r²SCAN, Reuss's bound at 300 K run on C2LuRh (Amm2) finished: bulk modulus (Reuss bound) at 300 K calculated with r²SCAN = 145.4 GPa
PET-OMAD-S (machine-learned potential) run on ordered Hg0.5Zn0.5S (R3m) (remark: without LO-TO splitting) finished: top zone-centre optical mode = 323 cm-1
LDA run on ordered AlP0.2As0.8 (Imm2) (remark: doubtful: it includes the strain energy of another functional's geometry) finished: ΔHf = -0.5 eV atom⁻¹
r²SCAN+rVV10 run on CrP4 (C2/c) finished: maximum on-site magnetic moment = 1.42 μ_B, magnetic polarization J = 0.00 T, FM stabilisation energy against the most favourable competing order = -22 meV per magnetic atom
r2SCAN run on ThRhSn (F-43m) finished: ρ = 9.95 g/cm^3, energy relative to competing phases = 133 meV atom⁻¹, cohesive energy Ec = 5.73 eV atom⁻¹, DOS at the Fermi level = 1.70 per eV per atom
r2SCAN run on Al3NO6S (R3m) finished: calculated direct band gap = 6.28 eV
r2SCAN run on AlCrO7V (P1), element: Li finished: mean potential for lithium intercalation = 3.60 V, gravimetric capacity when filled with Li = 108 mAh/g
r2SCAN run on LuCoNi3P2 (Pmn21), wavelength: 633, thickness: 10 finished: lowest plasma energy ħω_p over all polarisations = 1.51 eV, second-largest principal plasma energy ħω_p as a fraction of the largest = 0.93, optical reflectivity at a wavelength of 633 nm = 56 %, plasmonic quality factor −ε1/ε2 at 633 nm = 0.24, CIE 1976 lightness (L*) = 77, a* = 1
r²SCAN run on 400 °C-annealed GaAs with an AlAs content of 40% and magnesium doping of 10^18.2 cm⁻³ (growth conditions: 500 °C, anion share 0.2, 10^−1 bar hydrogen) finished: log10 of the hole concentration in cm⁻³ = 18.06, acceptor level above the valence band maximum = 0.0377 eV, log10 of the compensating charge concentration in cm⁻³ = 13.78, dopant supersaturation = 0.153 eV
r2SCAN run on ordered Sc0.5In0.5N (R-3m) finished: calculated direct gap Eg,dir = 1.956 eV
PBE+D3(BJ) run on S2Se2SnTa (P2/m), 2D sheet, 1 layer finished: cleavage energy = 0.4 J/m²
PW91 run on SeTeZr (R3m), 2D sheet, 1 layer finished: calculated direct gap Eg,dir = 0.636 eV
PBE run on zinc blende OZn finished: energy relative to wurtzite = 7.10 meV atom⁻¹
r2SCAN run on Li2S4SnSr (I-42m) finished: static k value = 10
HSE06 run on F6Li2U (P31m) finished: net magnetization = 0.0 μB per atom
r2SCAN run on double perovskite Ba2YBiO6 (Fm-3m) finished: Voigt–Reuss–Hill shear modulus = 75.57 GPa, VRH Young's modulus = 189.5 GPa, elastic modulus C11 = 255.1 GPa, elastic modulus C12 = 64.73 GPa, elastic modulus C44 = 64.74 GPa
r²SCAN+rVV10 run on Os (P6_3/mmc) finished: elastic modulus C13 = 250.0 GPa, elastic modulus C33 = 894.5 GPa, elastic modulus C44 = 274.1 GPa, Hill-averaged Poisson ratio = 0.240, polycrystalline longitudinal sound velocity = 6.017 km s⁻¹, speed of sound (shear waves, polycrystal) = 3.518 km s⁻¹ [measured: C13 = 217.8 GPa (single crystal, 300 K), C33 = 819.9 GPa (single crystal, 300 K), C44 = 259.2 GPa (single crystal, 300 K), Poisson's ratio = 0.253 (A3 (hcp)), longitudinal speed of sound = 5750 m/s, or 5.75 km/s (polycrystal, 293 K), transverse speed of sound = 3340 m/s (hcp)]
r2SCAN run on C4Ti2WZr (R-3m), +1.5% biaxial strain in the (0001) plane finished: average volume per atom = 11 Å³ per atom
HSE06 run on Cs2Hf2KS10Sc3 (Cm) finished: calculated direct band gap = 3.05 eV
r2SCAN run on BiHRh3 (Pm-3m) finished: ΔHf = -0.1 eV atom⁻¹
PBE run on B6LaMn2 (Immm) finished: net magnetization = 0.0 μB per atom
r2SCAN run on MgN2Ti (Pmmn) finished: electron density-of-states effective mass = 1.41 m0, m*e along the lightest axis = 0.21 m0, splitting between the lowest and next conduction bands at the conduction band minimum = 2.54 eV, hole density-of-states effective mass = 0.69 m0, hole effective mass in the lightest direction = 0.20 m0, largest principal effective mass of holes = 7.14 m0
PBEsol run on Cd2LiP2 (I4/mmm) finished: electronic DOS in a window of about ±0.2 eV centered on the Fermi energy = 0.362 states/eV per atom, ħω_p (directional average) = 4.567 eV, in-plane Drude plasma frequency = 2.371 eV, c-axis Drude plasma frequency = 7.164 eV, orientationally averaged ρλ figure of merit = 16.78 10⁻¹⁶ Ω m², basal-plane ρλ = 60.38 10⁻¹⁶ Ω m²
r2SCAN run on Zn2NI (Pnma) finished: ΔHf = -0.3 eV atom⁻¹
r2SCAN run on Mn3Sb (Cmcm) finished: maximum on-site magnetic moment = 4.16 μ_B, magnetic polarization J = 0.00 T, abs(P(EF)) = 0.0 %
PBE run on KO2Rh (R-3m) finished: ΔHf = -1.0 eV atom⁻¹
r²SCAN+D4 run on F2Hg2O2Se (P2/c) finished: ΔHf = -1.1 eV atom⁻¹
r2SCAN run on BaAlGa (P-6m2) finished: average volume per atom = 30 Å³ per atom
PBEsol run on SiC: 4H-SiC with 1 C, 1 O and 1 P added, in charge state −1, structure b5d0fc finished: ΔE vs. initial structure = -6.68 eV
r2SCAN run on Ru3Be5Si (Amm2), no spin finished: ΔHf = -0.1 eV atom⁻¹
PET-OMat-S+D3(BJ) (machine-learned potential) run on CuInTe2 (P-4m2), 2D sheet, 2 layers finished: cleavage energy = 0.5 J/m²
r2SCAN run on Ge2RhSc (Pbam), wavelength: 800, thickness: 10 finished: flat-surface solar absorptance = 47 %, light transmittance τv of a layer of thickness 10 nm under daylight illumination = 24 %, hyperbolic window width ΔE = 0.00 eV, ΔR between polarizations at 800 nm = 4 points